DFT results

GaSiIO6 (P312) was studied in r2SCAN, where its volume equals 10.0 Å³/atom.

Within r2SCAN+rVV10, InTi5Te8 (C2/m) is found to have a volume of 26.2 Å³/atom.

Within r2SCAN, a random alloy of Pt0.25Ni0.75Ge (Pnma) is found to have a volume of 14.1 Å³/atom.

Ag4Bi2O5 (Pnna) was studied in r2SCAN, where its volume equals 16.5 Å³/atom. Measurements on it find a volume of 16.22 Å³/atom (diffraction).